Calculated properties

compound & symmetry & case & experiment & functional & remark & result \\
\hline
RhSrGe & P4/nmm, no. 129 & - & - & r²SCAN+rVV10 & - & average volume per atom 25 A^3/atom \\
OsCa$_3$NaO$_6$ & R$\bar{3}$c, no. 167 & - & - & r²SCAN & - & ρ 5.17 g/cm³; formation energy ΔE$_{cp}$ relative to the most competing phases -23 meV atom⁻¹; cohesion energy 5.42 eV per atom \\
ReMgC$_2$ & P6$_3$/mmc, no. 194 & - & - & r²SCAN & - & enthalpy of formation 0.3 eV per atom \\
potassamide & P2$_1$/m, no. 11 & - & volume = 13.86 Å³/atom (diffraction) & r²SCAN+rVV10 & - & average volume per atom 13 A^3/atom \\
Cs2NiAs2 & Cmcm & - & - & TASK & - & computed TASK band gap indirectness (E$_{dir}$ − E$_g$) 0.15 eV \\
MoSiC$_2$ & P6$_3$mc, no. 186 & - & - & PET-OMAD-S (machine-learned potential) & without LO-TO splitting & ω$_{max}$(Γ) 782 cm-1 \\
Ba$_2$Sb & I4/mmm, no. 139 & (1 0 1) surface plane & - & r²SCAN+rVV10 & - & surface formation energy 0.5 J/m² \\
dilithium sulfide & Fm$\bar{3}$m, no. 225 & on the lattice of Li2Se & - & GGA-PBEsol & - & average nearest-neighbour interatomic distance 2.575 Å; average of the 8 shortest interatomic distances from the S site 2.575 Å \\
ZrNCl & R-3m & sheet, 2 layers & - & PBE+D3(BJ) & - & cleaving energy 0.3 J/m² \\
ScAgS$_2$ & R$\bar{3}$m, no. 166 & - & - & r²SCAN & - & average volume per atom 19 A^3/atom \\
AlC$_2$N$_3$Te & Pmmn, no. 59 & - & - & r²SCAN+rVV10 & - & static relative permittivity 6 \\
ordered In$_{0.5}$Ga$_{0.5}$Sb$_{0.5}$P$_{1.5}$ & P3m1, no. 156 & on the lattice of InGaAlP3 & - & r²SCAN & - & electronic density of states near the Fermi level (within about 0.2 eV) 0.502 states/eV per atom \\